First-principles data

[vdW-DF-cx] K2 Sr8 Te9 in R-3m, no. 166: enthalpy of formation = -1.63 eV per atom
[BEEF-vdW] Cr2GaC in P63/mmc: lattice parameter a = 2.886 Å, unit-cell parameter c = 12.595 Å; vs measured: a = 2.884, c = 12.605 Å (powder XRD)
[r2SCAN+U shifted to the HSE06 gap] Cr1 La1 Mg1 O6 Sn1 in Pc, no. 7: RI (long-wavelength limit) = 2.02, optical permittivity ε_opt = 4.08, refractive index at 589 nm = 2.06, long-wavelength birefringence = 0.018, double refraction for 589 nm light = 0.017, constringence = 37
[r²SCAN] Cd3 Na14 O20 Sb4 in P-1, no. 2, (010) surface (remark: may be polar): surface formation energy = 0.88 J/m2